First-principles data

1. Li₂AgBr₃ (space group Imm2): r2SCAN+rVV10 cell volume per atom 25.9 Å3/atom
2. Cs3V5O14 (space group P31m): r²SCAN cell volume per atom 17.4 Å3/atom
3. Rb₂SnZn₂Te₄ (space group C2/m): r²SCAN cell volume per atom 34.5 Å3/atom
4. T-yttrium orthoniobate, at 2 GPa: HSE cell volume per atom 12.1 Å3/atom [measured: YNbO4 (C2/c) at ambient pressure: volume 12.36 Å³/atom (diffraction)]
5. ScTaMnCo3 (space group R3m): r²SCAN cell volume per atom 13.5 Å3/atom
6. La₂Pt₆AlGe (space group C2/m): r²SCAN cell volume per atom 20.4 Å3/atom
7. YScO4 (space group Cm): LDA cell volume per atom 11.1 Å3/atom
8. Y₃InC (space group Pm3̄m): LDA cell volume per atom 22.3 Å3/atom
9. Cs2RbLaF6 (space group P21/c): r²SCAN cell volume per atom 24.0 Å3/atom
10. NbNi₂B₄ (space group Immm): r²SCAN cell volume per atom 8.6 Å3/atom
11. Rb₂PbPu₃O₁₂ (space group R3̄m): r²SCAN cell volume per atom 17.2 Å3/atom
12. Sr2V0.25Sn0.75O4 (space group I4/mmm), random alloy: r2SCAN+U cell volume per atom 14.5 Å3/atom
13. TlNiPuCl₆ (space group P3̄1c): r2SCAN+U cell volume per atom 30.4 Å3/atom
14. Pd2SnSb (space group Pmma): r²SCAN cell volume per atom 20.3 Å3/atom
15. CsAlS₂ (space group Ama2): rev-vdW-DF2 cell volume per atom 34.4 Å3/atom
16. CrSe3 (space group P21/m): r2SCAN+rVV10 cell volume per atom 22.8 Å3/atom
17. K₄Ru₂OF₁₀ (space group I4/mmm): r²SCAN cell volume per atom 16.3 Å3/atom
18. Hf₀.₂₅Mn₀.₇₅B₂ (space group P6/mmm), statistically disordered mixed crystal: r²SCAN cell volume per atom 8.6 Å3/atom
19. CuC₄N₂H₄Cl₂ (space group C2/m), at 6 GPa: MACE-MPA-0+D3(BJ) (machine-learned potential) cell volume per atom 10.0 Å3/atom [measured: CuC4N2H4Cl2 (C2/m) at ambient pressure: volume 11.66 Å³/atom (293 K, diffraction)]
20. Cs₄P₂Se₆·4H₂O (space group Pnnm): r²SCAN cell volume per atom 21.1 Å3/atom
21. C₅H₅NO₃S (space group P2₁/c), at 6 GPa: HSE06+D3 cell volume per atom 8.1 Å3/atom [measured: C5H5NO3S (P21/c) at ambient pressure: volume 10.26 Å³/atom (298 K, diffraction)]
22. La₄C₂Se (space group R3̄m): r2SCAN+rVV10 cell volume per atom 26.5 Å3/atom
23. HfTi₂O₆ (space group Pbcn): HSE cell volume per atom 10.8 Å3/atom
24. Ta₅Ga₆ (space group Cmmm): GGA-PBEsol cell volume per atom 16.1 Å3/atom
25. In₄Ga₂P₅As (space group P3m1): SevenNet-0+D3(BJ) (machine-learned potential) cell volume per atom 24.1 Å3/atom
26. Ga₅P₃AsSb (space group R3m): r²SCAN cell volume per atom 22.4 Å3/atom
27. double perovskite Ba₂ScNbO₆ (space group Fm3̄m): r2SCAN+rVV10 cell volume per atom 13.9 Å3/atom
28. Mo₀.₂₅Ir₀.₇₅O₂ (space group P4₂/mnm), statistically disordered mixed crystal: r2SCAN+U cell volume per atom 10.8 Å3/atom
29. TaRu (space group P4/nmm): GGA-PBEsol cell volume per atom 15.7 Å3/atom [measured: TaRu (P4/mmm): volume 15.79 Å³/atom (diffraction)]
30. HfZr₃Sb₂As₂ (space group P3m1): r2SCAN+SOC cell volume per atom 22.2 Å3/atom
31. HfZr₂Pd (space group P4mm): r²SCAN cell volume per atom 20.5 Å3/atom
32. TiAt₂Br (space group Amm2): r2SCAN+rVV10 cell volume per atom 35.6 Å3/atom